Computed values

hybrid DFT (HSE06) predicts that NaCl-type SrSe (100) (outermost layer SrSe, subsurface SrSe, from the bulk band edges) has a surface electron affinity χ of 2.03 eV. Measurements on SrSe (Fm-3m) find a surface electron affinity of 1.77 eV (temperature dependence of conductivity and thermionic emission).

DFT (PBEsol) gives Zn$_{2}$HgCdTe$_{4}$ (010) (space group Cm) (8.8 Å thick film) a surface electron affinity χ of 3.75 eV.

r2SCAN+rVV10 gives Cd$_{3}$MgTe$_{4}$ (102) (space group I$\bar{4}$2m) (outermost layer Cd3MgTe4, subsurface Cd3MgTe4, from the bulk band edges) a surface electron affinity χ of 4.06 eV.

r2SCAN+rVV10 predicts that BiSrSe$_{2}$F (112) (space group P4/nmm) (outermost layer SrSe, subsurface Bi, from the bulk band edges) has a surface electron affinity χ of 3.91 eV.

hybrid DFT (HSE06) gives ZnLaAsO (10$\bar{1}$1) (space group R$\bar{3}$m) (outermost layer Zn, subsurface As and O, from the bulk band edges) a surface electron affinity χ of 2.40 eV.

hybrid DFT (HSE06) gives HgAgPS$_{4}$ (010) (space group Pc) (outermost layer S, subsurface HgS, from the bulk band edges) a surface electron affinity χ of 3.99 eV.

DFT (r2SCAN) gives AlMgON (110) (space group Pca2$_{1}$) (outermost layer AlN, subsurface MgO, from the bulk band edges) a surface electron affinity χ of 2.01 eV.

r2SCAN+U gives FeLi$_{2}$SiO$_{4}$ (110) (space group Pmn2$_{1}$) (outermost layer Fe, subsurface O, from the bulk band edges) a surface electron affinity χ of 1.40 eV.

DFT-LDA predicts that BiCaO$_{2}$I (110) (space group Cmcm) (20.9 Å thick film) has a surface electron affinity χ of 2.79 eV.

hybrid DFT (HSE06) gives HfGe$_{2}$O$_{6}$ (11$\bar{1}$) (space group C2/c) (outermost layer O, subsurface Ge, from the bulk band edges) a surface electron affinity χ of 3.55 eV.

DFT-LDA gives RbGeVCl$_{6}$ (11$\bar{2}$0) (space group P312) (6.5 Å thick film) a surface electron affinity χ of 4.63 eV.

DFT (PBEsol) gives SrPO$_{3}$F (001) (space group P2$_{1}$/c) (10.3 Å thick film) a surface electron affinity χ of 1.88 eV.

mBEEF predicts that a sheet of InAgP$_{2}$Se$_{6}$ (space group P$\bar{3}$1c) (N = 4 layers) has a surface electron affinity χ of 4.66 eV.

DFT-LDA gives a sheet of BiSb$_{2}$GaTe$_{6}$ (space group P1) (N = 2 layers) a surface electron affinity χ of 4.84 eV.

DFT (r2SCAN) predicts that the (001) surface of Bi6MgNb3O18 (space group P1) (ending in 2 O over 2 Bi, from the bulk band edges) has a surface electron affinity χ of 5.13 eV.

hybrid DFT (HSE06) gives a (010) film of BaMgF4 (about 7 Å thick, with H for the outermost F) an electron affinity χ of 1.73 eV.